First-principles data

high-pressure clinoenstatite (MgSiO3) / r2SCAN meta-GGA / volume at 300 K 10.24 Å³/atom / density at 300 K 3.26 g/cm³ / static bulk modulus 111 GPa / bulk modulus at 0 K 103 GPa / bulk modulus at 300 K 96 GPa / heat capacity at constant pressure at 300 K 81.5 J/(mol K) [lab value: bulk modulus = 104 GPa (clinoenstatite HP-C2/c, high-pressure phase); MgSiO3 (Pbca): volume = 10.39 Å³/atom (diffraction); MgSiO3 (enstatite, Pbca): density = 3.25 g/cm³ (natural gem material, typical value), heat capacity = 81.84 J/(mol K) (298 K)]
orthorhombic PdSe2 (Pbca) / r2SCAN+rVV10 / volume at 300 K 21.76 Å³/atom / density at 300 K 6.73 g/cm³ / heat capacity at constant pressure at 300 K 71.1 J/(mol K) / specific heat at 300 K 0.269 J/(g K) [lab value: volume = 21.20 Å³/atom (diffraction), density = 6.77 g/cm³ (distorted pyrite-type orthorhombic)]
Sn7Ru3 (Im-3m) / r2SCAN meta-GGA / volume at 300 K 20.95 Å³/atom / density at 300 K 8.99 g/cm³ / static bulk modulus 120 GPa / bulk modulus at 0 K 118 GPa / bulk modulus at 300 K 115 GPa / heat capacity at constant pressure at 300 K 247 J/(mol K) [lab value: volume = 20.46 Å³/atom (293 K, diffraction), bulk modulus = 118.1 GPa (powder, synchrotron X-ray diffraction in a diamond anvil cell below 8 GPa)]
luzonite Ga0.75Al0.25As (P-43m) / r2SCAN meta-GGA / volume at 300 K 22.95 Å³/atom / density at 300 K 4.85 g/cm³ / static bulk modulus 73 GPa / bulk modulus at 0 K 72 GPa / bulk modulus at 300 K 71 GPa / heat capacity at constant pressure at 300 K 46.0 J/(mol K)
Cu7LaO12 (Im-3) / r2SCAN meta-GGA / volume at 300 K 9.81 Å³/atom / density at 300 K 6.57 g/cm³ / static bulk modulus 202 GPa / bulk modulus at 0 K 195 GPa / bulk modulus at 300 K 192 GPa / heat capacity at constant pressure at 300 K 388 J/(mol K)
PtYP (P-6m2) / r2SCAN meta-GGA / volume at 300 K 19.21 Å³/atom / density at 300 K 9.08 g/cm³ / static bulk modulus 130 GPa / bulk modulus at 0 K 128 GPa / bulk modulus at 300 K 126 GPa / heat capacity at constant pressure at 300 K 71.7 J/(mol K)
perovskite ZnGeO3 (Pnma) / r2SCAN meta-GGA / volume at 300 K 9.38 Å³/atom / density at 300 K 6.59 g/cm³ / static bulk modulus 232 GPa / bulk modulus at 0 K 224 GPa / bulk modulus at 300 K 220 GPa / heat capacity at constant pressure at 300 K 95.0 J/(mol K)
ZnSc2O4 (Fd-3m) / r2SCAN meta-GGA / volume at 300 K 11.99 Å³/atom / density at 300 K 4.34 g/cm³ / static bulk modulus 165 GPa / bulk modulus at 0 K 160 GPa / bulk modulus at 300 K 159 GPa / heat capacity at constant pressure at 300 K 136.5 J/(mol K)